First-principles data

compound, space group, system, functional, remark, result, observed
Y3Pt2AuIn3, P-62m, -, r²SCAN, -, "ħω_p (intraband, unscreened) 3.90 eV; minimum principal-axis bare plasma energy ħω_p,min 2.84 eV; lowest plasmon energy ħω_pl 11.88 eV; solar absorptance α_s (opaque) 45 %; visible light transmittance of a 10 nm film 21 %; hyperbolic bandwidth 0.00 eV", -
CuSO4, Pnma, -, r²SCAN, -, elastic modulus c11 167 GPa; elastic modulus c12 52.9 GPa; elastic modulus c13 67.2 GPa; elastic modulus c22 102 GPa; elastic modulus c23 36.9 GPa; elastic modulus c33 90.2 GPa, -
I4/mmm CaO2(001) on P-4m2 InGaAs2(112) [zincblende (110)], -, -, r2SCAN+rVV10, -, W_sep 0.676 J m⁻²; closest atomic contact across the interface 1.72 Å; interfacial dipole energy 0.125 eV, -
Ti4Co3Ir, No. 166, -, r²SCAN, -, magnetization 0.38 T; spin polarisation P(E_F) 72 %, -
Nb3SnS8, No. 8, -, r2SCAN+D3(BJ), "doubtful: the average over energy may be far from the value at the Fermi level itself, and can even change the other way", density of electronic states g(E) within roughly 0.4 eV on either side of the Fermi level 0.584 states/eV per atom, -
alpha-manganese sulfate, -, -, MS2, -, largest on-site spin moment 4.477 μ_B, "ordered moment 4.8 μB (for Mn, 4.2 K, neutron powder diffraction)"
AuRuTe4, No. 10, "(0 0 1)-oriented surface, terminated by a half layer of Au, with Te beneath", r2SCAN+rVV10, -, electron work function 5.08 eV, -
Cs3FeS3, No. 64, -, r2SCAN+rVV10, -, enthalpy of formation -1.23 eV atom⁻¹, -
C10H10CuN6O6, No. 2, -, r2SCAN+rVV10, -, elastic modulus c45 10.1 GPa; elastic modulus c46 -5.4 GPa; elastic modulus c56 0.0 GPa, -
MgSeO4, Cmcm, "O vacancy, site 8f at 0 0.24 0.04, in equilibrium with the phases into which the crystal would decompose", r2SCAN with HSE06 band edges, further charges may be stable, formation energy in the +1 charge state with the Fermi level at the valence band maximum -0.46 eV; formation energy in the 0 charge state with the Fermi level at the valence band maximum 0.47 eV, -
La5GaSe8, No. 82, mobile electrons, r2SCAN+SOC, -, S at carrier concentration 1e+18 cm⁻³ and T = 300 K -453 μV/K; S at carrier concentration 1e+19 cm⁻³ and T = 300 K -260 μV/K; S at carrier concentration 1e+20 cm⁻³ and T = 300 K -102 μV/K; S at carrier concentration 1e+21 cm⁻³ and T = 300 K -62 μV/K, -
Sc6Rh5, No. 71, -, r²SCAN, -, Sc 3d PDOS per atom integrated over occupied states 1.8; centroid of the occupied Sc 3d PDOS (E_F = 0) -2.29 eV; Rh 4d PDOS per atom integrated over occupied states 8.4; centroid of the occupied Rh 4d PDOS (E_F = 0) -2.79 eV, -
m-zirconia, -, Ge–F defect pair (Ge_Zr–F_i), HSE06, Ge_Zr–F_i(+2) can rearrange into a lower defect; Ge_Zr–F_i can rearrange into a lower defect; the host may rearrange around Ge_Zr–F_i(+2), (+2/0) level relative to the valence band maximum 0.33 eV; (+2/0) level's depth below the conduction band minimum 4.88 eV, -
LiCoGaF6, No. 102, -, r2SCAN+U, -, density of states effective mass for electrons 45 mₑ; conduction band effective density of states N_c at 300 K 7.6e+21 cm^-3; gap to the next-higher conduction band in the same spin channel 0.00 eV; hole density-of-states effective mass 33 mₑ; VB effective density of states at 300 K 4.7e+21 cm^-3; VB1–VB2 splitting in the spin channel of the VBM 0.00 eV, -
amorphous zinc gallium magnesium oxide (Zn0.58Ga0.24Mg0.18O1.12), -, -, r2SCAN+rVV10, a learned potential made the glass, high-frequency relative permittivity (ε_∞) 3.75; static dielectric constant 12.6, -
In13P11S3, No. 143, (11-20)-oriented surface, r²SCAN, -, surface formation energy 0.63 J m⁻², -
LaAu2Cd8In, No. 141, -, r²SCAN, -, enthalpy of formation -0.29 eV atom⁻¹, -
ScPd2, Pnma, -, r²SCAN, -, Sc 3d PDOS per atom integrated over occupied states 1.7; centroid of the occupied Sc 3d PDOS (E_F = 0) -2.75 eV; Pd 4d PDOS per atom integrated over occupied states 9.3; centroid of the occupied Pd 4d PDOS (E_F = 0) -3.29 eV, -
Sr3Fe2IrO9, No. 12, -, r2SCAN+U, -, Fe 3d PDOS per atom integrated over occupied states 5.7; mean energy of the filled iron 3d states measured from the valence band edge -5.60 eV; Ir 5d PDOS per atom integrated over occupied states 6.1; mean energy of the filled iridium 5d states measured from the valence band edge -5.29 eV; O 2p PDOS per atom integrated over occupied states 5.1; mean energy of the filled oxygen 2p states measured from the valence band edge -2.82 eV, -
C18H16ClN2OP, No. 2, -, HSE06, -, calculated minimum direct energy gap 3.71 eV; calculated band gap in the presence of spin-orbit coupling 3.71 eV, -
HfPdGa, P-62c, "Ni substituting for Pd (10-fold site), 1 in 12", r2SCAN+rVV10, -, density of electronic states g(E) within roughly 0.4 eV on either side of the Fermi level 0.365 states/eV per atom, -
Ag2HgGeTe2S2, No. 5, p-type carriers, r2SCAN+SOC, "The undoped crystal's own electrons and holes change the coefficient by 10 μV/K or more up to 10¹⁹ per cm³ at 600 K and up to 10²⁰ at 900 K, and the second set's often at heavier doping and lower temperature too. Those values, of which some even have their sign reversed, hang on the gap, and on giving electrons and holes the same relaxation time. r2SCAN usually makes a gap too narrow. HSE06 gives these bands a gap of 0.75 eV", S at carrier concentration 1e+18 cm⁻³ and T = 300 K 428 μV/K; S at carrier concentration 1e+19 cm⁻³ and T = 300 K 251 μV/K; S at carrier concentration 1e+20 cm⁻³ and T = 300 K 156 μV/K; S at carrier concentration 1e+21 cm⁻³ and T = 300 K 77 μV/K, -
Re2Co21B6, No. 225, -, r²SCAN, -, density 9.95 g/cm^3; energy above the lowest-energy combination of other phases 34 meV per atom; cohesive energy of the solid 5.32 eV atom⁻¹; density of states at the Fermi energy 0.95 per eV per atom, -
Cd2HgZnTe4, Pm, -, r²SCAN, -, m_e* 0.06 mₑ, -
CsSnMoF6, No. 74, -, r2SCAN+U, -, hole effective mass along the a axis 0.94 mₑ; m_h* (∥ c) 2.4 mₑ; hole eff. mass (b direction) 3.9 mₑ, -
hcp Ru, P63/mmc, +1.5% uniaxial strain along [11-20], HSE06, -, lowest zone-centre optic mode frequency (negative when imaginary) 211.5 cm⁻¹, -
La2WN4, No. 70, -, GGA-PBEsol, -, static ε_r 21.0, -
ScInS2, P63/mmc, -4.5% biaxial strain in the (0001) plane, GGA-PBEsol, without LO-TO splitting, ω_max(Γ) 397 cm⁻¹, -
8H-barium manganite, -, -, r2SCAN+U, -, NN Mn–O separation 1.89 Å; NN Ba–O separation 2.84 Å, -
CrAl15Sb12As4, No. 160, -, r2SCAN+rVV10, -, volume per atom 27.4 Å^3/atom, -
Y9In3N2, No. 164, -, r²SCAN, -, elastic modulus c11 137 GPa; elastic modulus c12 41.2 GPa; elastic modulus c13 36.6 GPa; elastic modulus c33 140 GPa; elastic modulus c44 37.2 GPa; elastic modulus c14 -6.1 GPa, -
Mg3BiSb, P-1, -, r2SCAN+rVV10, -, Sb 5p PDOS per atom integrated over occupied states 4.9; mean energy of the filled antimony 5p states measured from the valence band edge -2.26 eV, -